Calculations on Cu2TaSe4 (space group P-42m) with DFT-HSE06 yield a theoretical band gap E_g of 0.0 eV.
With DFT-r2SCAN, we obtain for Si4Ti5 (space group No. 62) (T/K = 600) a median mean free path of heat-carrying phonons of 22 nm, a thermal-conductivity-weighted median phonon group velocity of 4.4 km/s and a κ-weighted median phonon relaxation time of 4.6 ps.
Calculations on GaPd2Sr2 (space group No. 71) with DFT-r2SCAN yield an electric field gradient (EFG) V_zz at strontium nuclei of -5.70 ×10²¹ V/m², an EFG asymmetry parameter η at the Sr site of 0.49, a Sr NQCC (absolute value) of 42.0 MHz, a highest Sr NQR frequency of 6.87 MHz, an electric field gradient (EFG) V_zz at palladium nuclei of -9.44 ×10²¹ V/m² and an EFG asymmetry parameter η at the Pd site of 0.80.
Calculations on β-NaFeO2-type zinc germanium nitride (T/K = 300) with DFT-r2SCAN yield a median mean free path of heat-carrying phonons of 470 nm, a thermal-conductivity-weighted median phonon group velocity of 3.8 km/s and a κ-weighted median phonon relaxation time of 100 ps.
With DFT-r2SCAN, we obtain for DyCuAl (space group P-62m) a root mean square electron velocity on the Fermi surface of 0.42 ×10⁶ m/s, a logarithmic average phonon frequency ω_log of 14 meV, a λ-weighted rms phonon frequency √⟨ω²⟩ of 18 meV, a λ⟨ω²⟩ of 140 meV², a phonon energy at which the cumulative electron-phonon coupling λ(ω) reaches half its total of 12 meV and an energy of the highest-frequency phonon mode of 39 meV.
With MACE-MPA-0 (machine-learned potential), we obtain for Al3CoGa2Sc3 (space group No. 189) a lowest optical phonon frequency at Γ (imaginary shown as negative) of 131.0 cm⁻¹.
With DFT-r2SCAN, we obtain for Ca4SiP4 (space group P-43n) an E_hull of 0.0 meV atom⁻¹, a cohesive energy of 4.18 eV per atom and a density ρ of 2.49 g cm⁻³.
With HSEsol, we obtain for lead fluorobromide (space group No. 129) a mean atomic volume of 22 Å3/atom. Experimentally, it has a volume of 22.10 Å³/atom (diffraction).
Calculations on CuAl2-type iron digermanide (-1.6% [001] uniaxial strain) with DFT-r2SCAN yield a lowest optical phonon frequency at Γ (imaginary shown as negative) of 137.1 cm⁻¹.
With DFT-HSE06, we obtain for NaS2Sc (space group No. 166) a high-frequency dielectric constant of 5.13, a RI of 2.27, a birefringence Δn of 0.340, an electronic zero-frequency reflectivity R(0) of 0.150 and an electronic polarisability of 11.1 Å³ per formula unit.
With SevenNet-0 (machine-learned potential), we obtain for ErGa4Ti2 (space group No. 139) (under biaxial strain of +1.5% in the (001) plane, other dimensions fixed) an E_strain of 5.290 meV atom⁻¹ and an average in-plane normal stress (+ tensile, − compressive) of 3.076 GPa.
Calculations on F6InTiV (space group No. 15) with DFT-HSE06 yield a maximum absolute site-projected moment within V spheres of 2.28 μB and a maximum absolute site-projected moment within Ti spheres of 0.73 μB.